orthorhombic SrCa2Te3 (strontium calcium telluride) [Immm, No. 71], at 600 K
functional: r2SCAN+rVV10
lattice thermal conductivity: 3.3 W/(m K)
isotopically pure lattice thermal conductivity: 3.3 W/(m K)
lattice thermal conductivity in 100 nm grains: 2.3 W/(m K)
lattice thermal diffusivity: 2.7 mm²/s
isochoric heat capacity: 1.22 MJ/(m³ K)
heat capacity weighted anharmonic linewidth percent of frequency: 3.5

α-SnO [P4/nmm, No. 129], fluorine-yttrium pair (F_{O}–Y_{Sn})
functional: DFT-HSE06
remark: F_O–Y_Sn(0) has rearranged away from the named sites
metastable transition level above valence band (+1/0): 0.23 eV
metastable transition level below conduction band (+1/0): 0.39 eV

tetragonal Ba3InSe4Cl [I4/mcm, No. 140]
functional: r2SCAN+rVV10
volume: 30.6 Å³ per atom
experiment: volume = 30.39 Å³/atom (153 K, diffraction)

Cs4CeAc3S8 [R-3m]
functional: r2SCAN+rVV10
magnetisation: 0.022 T

monoclinic La4Bi2AsSe [P2/m, No. 10]
functional: r2SCAN+rVV10
volume: 32.4 Å³ per atom

Rb2Li4BiSb [Pmm2]
functional: r2SCAN shifted to the HSE06 gap + SOC
refractive index at long wavelengths: 2.60
electronic permittivity: 6.73
refractive index at 589 nm: 3.12
birefringence at long wavelengths: 0.045
birefringence at 589 nm: 0.136
onset of direct absorption at 1 per μm: 1.27 eV

triclinic Fe2InBr6Cl2 [P1, No. 1]
functional: r2SCAN+U+rVV10
energy above hull: 143 meV/atom
density: 3.68 g/cm³

orthorhombic InGa3Al2N6 (indium gallium aluminum nitride) [C222, No. 21], -3% biaxial strain in the (001) plane, other dimensions held
functional: DFT-r2SCAN
calculated smallest direct gap: 2.553 eV

rutile MnF2
functional: r2SCAN+U
mean spins with what they induce (Mn): 5 μB

mullite-type Bi2Al4O9
functional: DFT-HSE06
complexity factor of the electrons in HSE06: 1.1
electron mass in HSE06, in the lightest direction: 0.51 mₑ
electron mass in HSE06, in the heaviest direction: 1.31 mₑ
least vertical distance from the electrons' band to the next, near its edge, in HSE06: 0.57 eV
assured complexity factor of the electrons in HSE06: 1.1
assured density-of-states mass of the electrons in HSE06: 0.69 mₑ

monoclinic In3GaP2Sb2 [C2/m, No. 12]
functional: r2SCAN-L
density of states within about 0.2 eV of the Fermi level: 0.434 states/eV per atom

GdUH2I4 [P-6m2], at 300 K
functional: r2SCAN+rVV10
frequency below which heat is carried in 100 nm grains (50%): 52 cm-1
frequency below which heat is carried in 100 nm grains (90%): 92 cm-1

trigonal Ba3PuNb2O9 (barium plutonium niobium oxide) [P-3m1, No. 164]
functional: DFT-r2SCAN
nearest neighbours (Nb–O): 1.98 Å
nearest neighbours (Pu–O): 2.28 Å
nearest neighbours (Ba–O): 2.92 Å

orthorhombic BaLi2AlS4 (barium lithium aluminum sulfide) [I222, No. 23], on the lattice of BaAg2AlS4
functional: r2SCAN+SOC
calculated band gap: 0.00 eV

trigonal Ta3Se2S4 [P3m1, No. 156]
functional: r2SCAN+rVV10
calculated band gap: 0.00 eV

MoAlB MAB phase [Cmcm]
functional: DFT-r2SCAN
volume: 11.6 Å³ per atom
experiment: volume = 11.61 Å³/atom (diffraction)

tetragonal intermetallic Nb5W4Cr [P4/mmm, No. 123]
functional: r2SCAN+rVV10
formation energy: 0.02 eV per atom

triclinic C15H12N4O4 [P-1, No. 2]
functional: r2SCAN+rVV10
electrons per atom (filled shells, N 2p): 3.7
band centre from the valence band top (filled shells, N 2p): -5.42 eV

VSbSe3 [Pnma], at 600 K
functional: r2SCAN+rVV10
lattice thermal conductivity within one 100 nm grain (a): 0.58 W/(m K)
lattice thermal conductivity within one 100 nm grain (b): 2.2 W/(m K)
lattice thermal conductivity within one 100 nm grain (c): 0.36 W/(m K)

tetragonal intermetallic RuCoCuAl [P4mm, No. 99], +1.5% shear strain between [001] and [110]
functional: DFT (LDA)
calculated band gap: 0.00 eV

InSn4As5 [R3m]
functional: r2SCAN+rVV10 shifted to the HSE06 gap
calculated onset above band gap: 0.43 eV
onset of direct absorption at 10 per μm: 1.64 eV
direct absorption at 589 nm: 25 per μm
efficiency of an ideal solar cell 0.5 μm thick by direct absorption: 16.3 %

orthorhombic intermetallic TiMnAl2 [Cmcm, No. 63]
functional: r2SCAN + SOC
orbital moments (spins along c, Ti): -0.010 μB

tetragonal intermetallic Ru8Ga [I4/mmm, No. 139]
functional: DFT-PBEsol
formation energy: 0.03 eV per atom

triclinic Ti3Te (titanium telluride) [P1, No. 1], selenium at the tellurium position (Se_{Te}), 1 in 8
functional: r2SCAN+SOC
density of states within about 0.4 eV of the Fermi level: 0.805 states/eV per atom